Simulation summary

r2SCAN+rVV10 predicts that a neutral vacancy on the germanium sublattice in GeAsTe3 in P-31m (Ge-rich) has a formation enthalpy of 0.75 eV.
r²SCAN gives Sc5Ru4Au in P4/mmm a Sc 3d contribution to N(EF) in states per eV per Sc atom of 0.40, a Ru 4d contribution to N(EF) in states per eV per Ru atom of 0.33 and an Au 5d contribution to N(EF) in states per eV per Au atom of 0.033.
r2SCAN+rVV10 gives the (010) surface of Ir2Pt in Cmcm (11.6 Å film) a DOS near EF (about ±0.2 eV) of 1.014 states/eV per atom.
r2SCAN+rVV10 with HSE06 band edges predicts that a substitutional chlorine impurity at the oxygen site in tin monoxide (SnO) in Pmn21 (in the growth that favours it most) (remark: further charges may be stable) has a ΔEf(q = 0) with the Fermi energy at the VBM of 1.75 eV and a ΔEf(q = -1) with the Fermi energy at the VBM of 3.29 eV.
PBEsol predicts that LaCoCuSi2 in P4/nmm has a computed energy band gap of 0.00 eV.
r2SCAN+rVV10 gives a PdCoO2(01-12) (R-3m)/Ga7Te10(01-12) (R32) junction (remark: this method failed a lab check: work of separation) a work of separation W_sep of 0.864 J/m².
r²SCAN predicts that alpha-germanium telluride (+1% biaxial strain in the (0001) plane) has a softest optical mode frequency at q = 0 (negative if unstable) of 96.41 cm-1 and a lattice thermal conductivity parallel to c (300 K) of 1.614 W/m-K. In the lab, unstrained GeTe (R3m) shows a thermal conductivity of 1.75 W/(m K) (polycrystal, 295 K, less the electrons' part, laser flash).
r2SCAN and HSE06 predicts that AuF4 in Fdd2 has a total (electronic + ionic) dielectric constant of 5.3.
r²SCAN predicts that sodium copper trifluoride (NaCuF3) in P21/c has a magnetic moment per atom of 0.00 Bohr magnetons per atom.
PBE0 gives MgCd4S5 in R3m a computed energy band gap of 3.02 eV.
r²SCAN predicts that VMo2S4 in C2/m has a shear elastic modulus of 70 GPa and an elastic modulus of 170 GPa.
r2SCAN with HSE06 band edges gives a substitutional chlorine impurity at the oxygen site in Sc(TeO3)F in Pnna (site 8e at 0.05 0.16 0.35) a no. of unpaired e⁻ (charge +1) of 0.00, a no. of unpaired e⁻ (charge 0) of 1 and a no. of unpaired e⁻ (charge -1) of 0.00.
r²SCAN predicts that NiCr2Se4 in C2/m (at 300 K) has a lattice contribution to the thermal conductivity parallel to a of 3.2 W/m-K, a κL along b of 5.6 W/m-K and a κL along c of 4.5 W/m-K.
HSE06 gives Zn2Fe3RhO8 in R-3m a magnitude of the largest Fe magnetic moment within atomic spheres of 4.06 Bohr magnetons and a magnitude of the largest O magnetic moment within atomic spheres of 0.29 Bohr magnetons.
r2SCAN+rVV10 gives Y2Te3 in P21/m an electron m* (∥ b) of 0.32 m_e, an electron effective mass in a direction tilted 2 degrees from the a axis of 0.72 m_e and a me* at 2° from the ab-plane normal of 5.1 m_e.
r²SCAN predicts that the nitrogen-vacancy pair (N_S–V_W) in 2H-tungsten disulfide in P63/mmc (remark: N_S–v_W(-3) may not be converged) has a charge-state transition level (2-/3-) referenced to the VBM of 1.04 eV.